Ca4InBi in #123 was studied in r2SCAN, where its Ca-site Vzz equals -1.76 ×10²¹ V/m², its Ca quadrupolar asymmetry parameter ηQ equals 0.59, its modulus of the calcium nuclear quadrupole coupling e²Qq/h equals 1.74 MHz, its frequency of the uppermost Ca NQR line equals 0.359 MHz, its In-site Vzz equals 3.55 ×10²¹ V/m² and its In quadrupolar asymmetry parameter ηQ equals 0.00.

F on O's site in C10H14N8O4S2 in P21/c (site 4e at 0.41 0.54 0.65) was studied in HSE06, where its (+1/-1) level relative to the valence band maximum equals 2.78 eV and its (+1/-1) level's depth below the conduction band minimum equals 2.21 eV.

sulvanite Cu3NbSe4 in P-43m was studied in r²SCAN+rVV10, where its static dielectric constant used in the polaron calculation equals 7.5 and its ⟨ħω_LO⟩ equals 34 meV.

When BiInSe3 (alloy, R-3m) is measured, the band gap is 0.85 eV (film, optical). BiInSe3 in #36 was studied in r²SCAN+rVV10, where its calculated bandgap equals 1.2 eV.

Within PBEsol, AgSn2Sb3 in #9 is found to have a mean atomic volume of 33 A^3/atom.

Ag2NiRhF8 in #10 was studied in r²SCAN+U, where its mean atoms-in-molecules (AIM) basin volume for Ag equals 17.2 Å3, its mean atoms-in-molecules (AIM) basin volume for Ni equals 9.3 Å3, its mean atoms-in-molecules (AIM) basin volume for Rh equals 12.1 Å3 and its mean atoms-in-molecules (AIM) basin volume for F equals 13.8 Å3.

Within r²SCAN+rVV10, K2SmTmTe4 in P2/m (remark: 4f levels left out) is found to have an E above hull of 3 meV atom⁻¹, a theoretical density of 5.38 g/cm^3 and a formation energy E_f calculated with spin–orbit coupling (SOC) of -1.633 eV atom⁻¹.

Within HSE06, RuAlO4 in #14 (remark: doubtful: a missing or small moment may come from starting with too little spin, or none) is found to have a net magnetic moment μ of 0.2 μB per atom.

Ce2NI3 in #12 was studied in r²SCAN+rVV10, where its heat of formation equals -1.7 eV atom⁻¹.

Within r2SCAN, Th2In in #140 is found to have a net magnetic moment μ of 0.0 μB per atom.

Within r²SCAN+rVV10, Ba8PN2 in #12 is found to have a heat of formation of -0.6 eV atom⁻¹.

4H-stannic sulfide (+4.5% biaxial strain in the (0001) plane, other dimensions held) was studied in r²SCAN+D3(BJ), where its average nearest-neighbor distance ⟨dNN⟩ equals 2.618 angstrom, its min. S–1NN distance equals 2.618 angstrom and its distance from S to its farthest first-shell neighbor equals 2.618 angstrom.